Computed values

The (10-10) face of CoAgAl2 [P-3m1] (9.8 Å film) was studied in GAM, where its density of states within about 0.2 eV of the Fermi energy equals 0.635 states/eV per atom, its spin polarization ratio near the Fermi energy equals -41.79 % and its maximum local spin moment equals 1.409 Bohr magnetons.
Within r2SCAN meta-GGA, Na3In3SnO8 [R-3m] is found to have a r2SCAN gap without SOC of 2.85 eV.
okayamalite (Ca2SiB2O7) was studied in r2SCAN meta-GGA (remark: signs depend on the cell's orientation), where its piezo coefficient d14 equals 2.0 pC/N and its piezo coefficient d36 equals 1.4 pC/N.
HfSnPtSe6 [R3] was studied in r²SCAN+rVV10, where its reciprocal of the direction-averaged inverse hole effective mass equals 0.497 m₀.
Within r²SCAN+rVV10, C4H6O2N2 [Pc] is found to have a volume per atom of 9 Å³ per atom. In experiments on it, the volume is 9.60 Å³/atom (100 K, diffraction).
Within HSE06 hybrid DFT, NiTeSe4 [C2/m] is found to have a calculated band gap of 0.0 eV.
Within r2SCAN meta-GGA, AuAl [P2_1/m] is found to have a K_0 of 119 GPa.
Within r2SCAN meta-GGA, LaIrH6 [R-3m] is found to have a shortest Ir–H bond length of 1.66 Å and a shortest La–H bond length of 2.45 Å.
Within rev-vdW-DF2, Li2PdAg2 [R-3m] is found to have an E_hull (compound itself excluded from the hull) of 38 meV atom⁻¹.
CaGdCuTe3 [Cmcm] was studied in r²SCAN+rVV10, where its energy above hull (E_hull) equals 15 meV atom⁻¹, its E_coh per atom equals 4.35 eV atom⁻¹, its volumetric mass density equals 6.27 g/cm^3 and its ΔH_f (incl. SOC) equals -1.322 eV atom⁻¹.
Within r2SCAN meta-GGA, Ti2V2In [I4/mmm] is found to have a volumetric mass density of 6.19 g/cm^3.
Within r2SCAN meta-GGA, Pb2OSe [Pnma] is found to have a mean Bader charge on lead atoms of 1.07 e, a mean Bader charge on oxygen atoms of -1.24 e and a mean Bader charge on selenium atoms of -0.90 e.